Task: estimate the DFT (r2SCAN) result for a (101) slab of RbAuO (I4/mmm) (terminated by a half-occupied layer of Rb over O).
Answer: half the trace of the surface stress tensor (tensile positive) 0.2 N/m

Q: What does DFT (r2SCAN) give for Ga5Ge2Bi (C2/m)?
A: The mass density is 5.64 g/cc, the decomposition energy (negative if stable) is 67 meV per atom, the atomisation energy per atom is 2.97 eV/atom and the total DOS at the Fermi energy is 0.01 per eV per atom.

Q: What does DFT (r2SCAN) give for Ca2Pd3Ga5 (Ibam)?
A: The ΔEf is -0.72 eV/atom.

Task: estimate the DFT (r2SCAN) result for ordered Hf2BiSb0.5As0.5 (P-3m1).
Answer: ΔEf -0.53 eV/atom

Q: What does DFT (r2SCAN) give for Sr2AgSi3 (Fmmm)?
A: The ΔEf is -0.53 eV/atom.

Q: What does DFT (r2SCAN) give for CuInGeS4 (I-4)?
A: The highest polar LO phonon frequency is 397 1/cm.

Q: What does r2SCAN+rVV10 give for EuSe (Pm-3m)?
A: The total solar absorptance of an opaque surface is 76 %, the luminous transmittance T_lum for a 10 nm thin film is 72 % and the average imaginary part of the interband relative permittivity (800–2500 nm) is 6.3.

Task: estimate the r2SCAN+rVV10 result for MnS2 (P2_1/m).
Answer: avg. Bader vol. (Mn) 8.8 Å3 and avg. Bader vol. (S) 23.3 Å3

Q: What does DFT (r2SCAN) give for Na3Cr3USe8 (R-3m)?
A: The magnitude of ms(Cr) with SOC is 3.08 μB, the magnitude of ms(U) with SOC is 1.67 μB and the total spin magnetization with SOC is 10.91 μB per formula unit.

Task: estimate the hybrid DFT (HSE06) result for ordered Hg0.5Cd0.5Te (R3m).
Answer: calculated band gap 0.59 eV

Task: estimate the r2SCAN+rVV10 result for γ-GeTe (+3% biaxial strain in the (001) plane, other dimensions held).
Answer: min. optical phonon freq. at Γ (imag. as negative) 18.06 1/cm

Task: estimate the r2SCAN+U+rVV10 result for InTiVCl6 (C2/c).
Answer: atomic volume 26.9 Å³ per atom

Q: What does SG4 give for zircon-type ScVO4 (I4_1/amd)?
A: The atomic volume is 11.7 Å³ per atom.
When ScVO4 (I41/amd) is measured, the volume is 11.79 Å³/atom (296 K, diffraction).

Task: estimate the DFT (r2SCAN) result for Sc4B3C4 (Cmmm).
Answer: average imaginary part of the interband relative permittivity (800–2500 nm) 13

Task: estimate the r2SCAN+rVV10 result for Tl3SeBr (C2/m).
Answer: atomic volume 32.7 Å³ per atom

Q: What does r2SCAN+rVV10 give for BSF (P21/m)?
A: The avg. Bader vol. (B) is 2.9 Å3, the avg. Bader vol. (S) is 25.1 Å3 and the avg. Bader vol. (F) is 15.9 Å3.

Task: estimate the PBEsol, with HSE06's band energies result for MgTe (F-43m).
Answer: ρ_acoustic/ρ_total for holes, to the nearest 5% 20 %, hole transport lifetime τtr 19 fs, mobility of holes along the most favourable axis, computed using full matrix elements 38 cm²/(V s), magnitude of the thermoelectric power α for hole doping of 10¹⁸ cm⁻³ within that model 490 uV/K, HSE06 valence-band density-of-states mass 1.42 m_0 and weighted hole mobility μ(m*_DOS/me)^(3/2) 64 cm²/(V s)

Task: estimate the r2SCAN+U result for high-pressure (VO)2P2O7 (at 600 K).
Answer: cubic anharmonic force as a percentage of the harmonic force at classical thermal displacements 19, percent of heat-carrying phonon scattering due to four-phonon processes 19 and tunnelling contribution as a percentage of thermal conductivity 23

Task: estimate the DFT (r2SCAN) result for Ca10(O2)(PO4)6 (P-3) (at 300 K).
Answer: phonon frequency below which 50% of the heat is carried for a grain size of 100 nm 73 1/cm and phonon frequency below which 90% of the heat is carried for a grain size of 100 nm 220 1/cm

Q: What does r2SCAN+rVV10 give for P-3m1 Ba3MgNb2O9(0001) on Fd-3m ZnGa2O4(111)?
A: The work of separation per unit area is 2.96 J/m^2, the shortest nearest-neighbor distance across the interface is 1.93 angstrom and the interface dipole potential is -1.64 eV.

Q: What does DD-r2SCANH+SOC give for V_Sn (q = 0) in Ca2SnS4 (Ama2) (28-atom cell)?
A: The calculated max. energy gap near EF is 2.804 eV and the calculated ε(lowest unoccupied) − ε(highest occupied) is 2.804 eV.
In experiments on undoped Ca2SnS4 (orthorhombic), the band gap is 2.32 eV.

Q: What does DFT (r2SCAN) give for CaMg(TeO3)2 (C2/c) (at 300 K)?
A: The phonon frequency below which 50% of the heat is carried for a grain size of 100 nm is 59 1/cm and the phonon frequency below which 90% of the heat is carried for a grain size of 100 nm is 290 1/cm.

Q: What does r2SCAN+rVV10 give for Hg3AsS4Cl (P6_3mc) (at 300 K)?
A: The cubic anharmonic force as a percentage of the harmonic force at classical thermal displacements is 21, the percent of heat-carrying phonon scattering due to four-phonon processes is 40 and the tunnelling contribution as a percentage of thermal conductivity is 22.

Task: estimate the r2SCAN+rVV10 with HSE06 band edges result for KCl(100) (Fm-3m) on CaAgAs(10-10) (P-62m).
Answer: VBM of KCl relative to CaAgAs -5.45 eV